First-principles data

Within BLYP, eitelite Na2Mg(CO3)2 is found to have an effective isotropic shear modulus μ of 31.7 GPa, an effective isotropic Young modulus Y of 80.4 GPa, a ν_iso of 0.270, an elastic stiffness coefficient c11 of 157 GPa, an elastic stiffness coefficient c12 of 41.5 GPa and an elastic stiffness coefficient c13 of 18.5 GPa.
Within r2SCAN+D3, MgO (Fm-3m) is found to have an effective isotropic shear modulus μ of 141 GPa, an effective isotropic Young modulus Y of 333 GPa, a ν_iso of 0.178, an elastic stiffness coefficient c11 of 329 GPa, an elastic stiffness coefficient c12 of 93.8 GPa and an elastic stiffness coefficient c13 of 93.8 GPa. Experiment gives it a shear modulus of 130.3 GPa (periclase, 298 K, isotropic average), a Young's modulus of 310 GPa (NaCl type, polycrystal), a Poisson's ratio of 0.184 (rock salt, 293 K, Hill average of single-crystal constants, resonance), a C11 of 289 GPa (rock-salt) and a C12 of 95.1 GPa (periclase, single crystal, 298 K).
holmium orthophosphate (HoPO4) (I4_1/amd) was studied in B3LYP, where its effective isotropic shear modulus μ equals 67.8 GPa, its effective isotropic Young modulus Y equals 176 GPa, its ν_iso equals 0.298, its elastic stiffness coefficient c11 equals 266 GPa, its elastic stiffness coefficient c12 equals 27.6 GPa and its elastic stiffness coefficient c13 equals 97.4 GPa. Measurements on it find a Young's modulus of 170 GPa (polycrystal, 98% dense) and a Poisson's ratio of 0.299 (polycrystal, 98% dense).
Within revPBE+D3, bixbyite indium sesquioxide (Ia-3) is found to have an effective isotropic shear modulus μ of 56.6 GPa, an effective isotropic Young modulus Y of 150 GPa, a ν_iso of 0.330, an elastic stiffness coefficient c11 of 223 GPa, an elastic stiffness coefficient c12 of 110 GPa and an elastic stiffness coefficient c13 of 110 GPa. Experimentally, In2O3 (phase not stated) has a Young's modulus of 160.03 GPa (film, 298 K, crystallised by plasma bombardment at -800 V bias, on glass, 30 nm indentation depth, nanoindentation).
orthorhombic yttrium monoaluminate was studied in vdW-DF-cx, where its effective isotropic shear modulus μ equals 124 GPa, its effective isotropic Young modulus Y equals 308 GPa, its ν_iso equals 0.247, its elastic stiffness coefficient c11 equals 328 GPa and its elastic stiffness coefficient c12 equals 135 GPa.
boron nitride (BN) (F-43m) was studied in BEEF-vdW, where its effective isotropic shear modulus μ equals 383 GPa, its effective isotropic Young modulus Y equals 853 GPa, its ν_iso equals 0.113, its elastic stiffness coefficient c11 equals 780 GPa, its elastic stiffness coefficient c12 equals 161 GPa and its elastic stiffness coefficient c13 equals 161 GPa. In the lab, it shows a shear modulus of 409 GPa (cubic), a Young's modulus of 850 GPa (cubic, ceramic, 298 K), a Poisson's ratio of 0.121 (cubic, 298 K, isotropic aggregate average from single-crystal elastic constants), a C11 of 820 GPa (cubic (c-BN)) and a C12 of 190 GPa (cubic, 298 K).
Within rev-vdW-DF2, bismuth zinc oxyborate (Bi2ZnB2O7) (Pba2) is found to have an effective isotropic shear modulus μ of 46.3 GPa, an effective isotropic Young modulus Y of 120 GPa, a ν_iso of 0.301, an elastic stiffness coefficient c11 of 169 GPa, an elastic stiffness coefficient c12 of 67.2 GPa and an elastic stiffness coefficient c13 of 68.5 GPa.
hexagonal close-packed lutecium was studied in r2SCAN0, where its effective isotropic shear modulus μ equals 42.8 GPa, its effective isotropic Young modulus Y equals 100 GPa, its ν_iso equals 0.168, its elastic stiffness coefficient c11 equals 109 GPa, its elastic stiffness coefficient c12 equals 34.6 GPa and its elastic stiffness coefficient c13 equals 9.2 GPa. When it is measured, the shear modulus is 27.1 GPa (hcp, 300 K), the Young's modulus is 68.6 GPa (CRC handbook value), the Poisson's ratio is 0.261 (hcp), the C11 is 86.23 GPa (hcp, single crystal, 300 K, adiabatic), the C12 is 32 GPa (single crystal) and the C13 is 28 GPa (hcp, single crystal, 300 K).